Experimental results

## WB2 (AlB2 type, P6/mmm, Z = 1)
Measured results
conventional cell volume: 24.09 Å³, or 8.03 Å³ per atom

## C9H10O4 (P1, 23 atoms per cell, 293 K, diffraction)
Measured results
conventional cell volume: 211.3 Å³, or 9.19 Å³ per atom

## YbRhIn5 (P4/mmm, 7 atoms per cell, single crystal, single-crystal X-ray diffraction)
Measured results
conventional cell volume: 157.9 Å³, or 22.55 Å³ per atom

## Bi2Se3 (R-3m, hexagonal axes, Z = 3, X-ray diffraction)
Measured results
conventional cell volume: 425.8 Å³, or 28.39 Å³ per atom

## La2NiRuO6 (P21/c, Z = 2, diffraction)
Measured results
conventional cell volume: 245.6 Å³, or 12.28 Å³ per atom

## GdAl2Ge2 (P-3m1, Z = 1, powder, X-ray diffraction)
Measured results
conventional cell volume: 105.2 Å³, or 21.04 Å³ per atom

## Y2Si3O3N4 (melilite (akermanite type), P-421m, Z = 2)
Measured results
conventional cell volume: 283.3 Å³, or 11.80 Å³ per atom

## CuH (wurtzite, P63mc, Z = 2)
Measured results
conventional cell volume: 33.65 Å³, or 8.41 Å³ per atom

## CaCuP2O7 (P21/c, 44 atoms per cell, diffraction)
Measured results
conventional cell volume: 518.1 Å³, or 11.77 Å³ per atom

## Nd3CoGe2 (Pnma, 24 atoms per cell, polycrystal, 300 K, powder X-ray diffraction)
Measured results
conventional cell volume: 575.1 Å³, or 23.96 Å³ per atom

## YbNdSe3 (Cmcm, 20 atoms per cell, diffraction)
Measured results
conventional cell volume: 514.7 Å³, or 25.74 Å³ per atom

## Ni (fcc, Fm-3m, 4 atoms per cell, 298 K, 99.99% Ni)
Measured results
conventional cell volume: 43.76 Å³, or 10.94 Å³ per atom